First-principles data

r2SCAN + spin-orbit coupling run on trigonal OsCaBaO6 in P312, #149 finished: spin-splitting energy ΔE (VB) = 0.00 meV, magnitude of the conduction-band spin splitting = 0.00 meV, spin-splitting coefficient αCB = 0.08 eV Å
r2SCAN meta-GGA run on monoclinic Pd4Ni3Fe in C2/m, #12 finished: average QTAIM charge of Fe = 0.76 e, average QTAIM charge of Ni = 0.22 e, average QTAIM charge of Pd = -0.35 e
HSE06 + spin-orbit coupling run on Si0.40625Ge0.59375/Si0.875Ge0.125 heterostructure on a (110) Si substrate finished: conduction band offset (second layer relative to the first layer) = -0.104 eV, valence band offset (first layer relative to the second layer) = 0.504 eV, computed energy gap of the first layer = 0.616 eV, computed energy gap of the second layer = 1.02 eV
r2SCAN meta-GGA run on hexagonal Ni12Gd2P7 in P-6, #174 finished: avg. Bader vol. (Gd) = 15.1 Å³, avg. Bader vol. (Ni) = 10.6 Å³, avg. Bader vol. (P) = 14.4 Å³
G0W0 from HSE06 run on α-Al2O3, on the r2SCAN structure finished: computed E_gap = 10.00 eV; vs lab value: band gap = 9.0 eV (α (corundum), approximate value)
PET-OMAD-S+D3(BJ) (machine-learned potential) run on CS2 in Cmce (remark: doubtful: it relaxed to a cell whose proportions differ from the given one's by over 8%; without LO-TO splitting) finished: ω_max(Γ) = 1553 1/cm; vs lab value: highest zone-centre phonon = 1530 cm⁻¹ (ATR infrared)
r2SCAN meta-GGA run on tetragonal Sn2RuNiNb2 in I-42d, #122, at 600 K finished: 50% quantile of the κL-weighted phonon frequency distribution = 68 1/cm, 90% quantile of the κL-weighted phonon frequency distribution = 166 1/cm
r2SCAN+rVV10 run on tetragonal MgKSb in P4/nmm, #129 finished: one-dimensional rms displacement of K atoms at 0 K = 0.066 Å, one-dimensional rms displacement of Mg atoms at 0 K = 0.061 Å, one-dimensional rms displacement of Sb atoms at 0 K = 0.041 Å